Kr has no positive electron affinity: its atomic anion is unbound.

K has an electron affinity of 0.50 eV.